{"formula": "Sn0.857Mo0.143S2", "sg": "No. 164", "case": "disordered solid solution", "xc": "r2SCAN+rVV10", "mean nearest-neighbour Sn–S distance [Å]": 2.57, "mean nearest-neighbour Mo–S distance [Å]": 2.46}
{"formula": "antifluorite Na2S", "sg": "No. 225", "case": "interstitial H atom", "xc": "r2SCAN with HSE06 band edges", "E_ZPL (hole capture, initial charge 0) [eV]": 2.02, "relaxation energy for hole capture in charge state 0 [eV]": 1.68, "average phonon energy for hole capture in charge state 0 [meV]": 115, "lower bound on the Huang–Rhys factor S for hole capture in charge state 0": 14.6, "classical hole capture barrier (q = 0) [eV]": 0.02}
{"formula": "C17H16Cl3N3O", "sg": "No. 2", "xc": "r2SCAN+rVV10", "number of electrons in occupied 2p states per C atom": 2.8, "band center ε_2p − E_VBM of occupied C states [eV]": -5.34, "number of electrons in occupied 1s states per H atom": 0.7, "band center ε_1s − E_VBM of occupied H states [eV]": -6.17, "number of electrons in occupied 2p states per O atom": 4.6, "band center ε_2p − E_VBM of occupied O states [eV]": -3.15}
{"formula": "LuTe3", "sg": "Cmcm", "xc": "r2SCAN with spin–orbit coupling", "remark": "The undoped crystal's own electrons and holes change the coefficient by 10 μV/K or more up to 10²⁰ per cm³ at 300 K, up to 10²¹ at 600 K and up to 10²¹ at 900 K, and the second set's often at heavier doping and lower temperature too. Those values, of which some even have their sign reversed, hang on the overlap, and on giving electrons and holes the same relaxation time. r2SCAN can close a real gap", "intrinsic Seebeck coefficient along the c axis at room temperature [μV/K]": -4, "intrinsic Seebeck coefficient along the c axis at 600 K [μV/K]": -7, "intrinsic Seebeck coefficient along the c axis at 900 K [μV/K]": -10}
{"formula": "Al2 Bi1 S4", "sg": "No. 126", "xc": "strained cells' stresses (r2SCAN+rVV10)", "longitudinal elastic constant cl (input to AMSET) [GPa]": 59}
{"formula": "Ag2 Ba1 In9", "sg": "No. 191", "xc": "r2SCAN", "N(EF) [per eV per atom]": 0.48}
{"formula": "Mg1 Mn1 O4 Zn1", "sg": "No. 74", "case": "T = 600 K", "xc": "r2SCAN+U", "50% thermal conductivity accumulation frequency [cm⁻¹]": 81, "90% thermal conductivity accumulation frequency [cm⁻¹]": 280}
{"formula": "Ac1 Na1 S4 Sr2", "sg": "No. 10", "xc": "r2SCAN+rVV10 shifted to the HSE06 gap", "refractive index for 589 nm light polarised at an angle of 40° to the a-axis": 2.19, "index of refraction along b at a wavelength of 589 nm": 2.21, "index of refraction at 589 nm for light polarized 21° from the c-axis": 2.24}
{"formula": "Co3Ge", "sg": "Cmcm", "xc": "r2SCAN", "B0 [GPa]": 193}
{"formula": "B2 Ru3 Zr1", "sg": "No. 191", "xc": "r2SCAN", "avg. Im ε_inter for λ from 800 to 2500 nm": 28}
{"formula": "B3 V1", "sg": "No. 166", "xc": "PBEsol", "B0 [GPa]": 248}
{"formula": "Mo1 O6 Sn2", "sg": "No. 150", "xc": "r2SCAN+U", "number of electrons in occupied 5s states per Sn atom": 0.6, "band center ε_5s − E_VBM of occupied Sn states [eV]": -7.68, "number of electrons in occupied 5p states per Sn atom": 0.9, "band center ε_5p − E_VBM of occupied Sn states [eV]": -5.29, "number of electrons in occupied 4d states per Mo atom": 3.7, "band center ε_4d − E_VBM of occupied Mo states [eV]": -3.60}
{"formula": "amorphous Si85Mg15 oxynitride with 50% N", "xc": "r2SCAN+rVV10", "remark": "a learned potential made the glass", "minimum thermal conductivity at room temperature (Cahill-Pohl model) [W m⁻¹ K⁻¹]": 1.4, "Cahill–Pohl κ_min(T → ∞) [W m⁻¹ K⁻¹]": 1.9, "P-wave velocity VP [km s⁻¹]": 8.25, "shear sound velocity [km s⁻¹]": 4.77}
{"formula": "Cs2 Li2 O4 Si1", "sg": "No. 2", "xc": "r2SCAN", "specific heat cv at 298 K [kJ/(kg K)]": 0.453}
{"formula": "ZrRu2Sn", "sg": "Fm-3m", "case": "-1% biaxial strain in the (001) plane", "xc": "HSE06", "lowest optical phonon frequency at Γ (imaginary shown as negative) [cm⁻¹]": 191.2}
{"formula": "theta-TaN", "sg": "P-6m2", "measured": "volume = 10.78 Å³/atom (diffraction)", "xc": "vdW-DF3-opt2", "mean atomic volume [Å3/atom]": 10.8}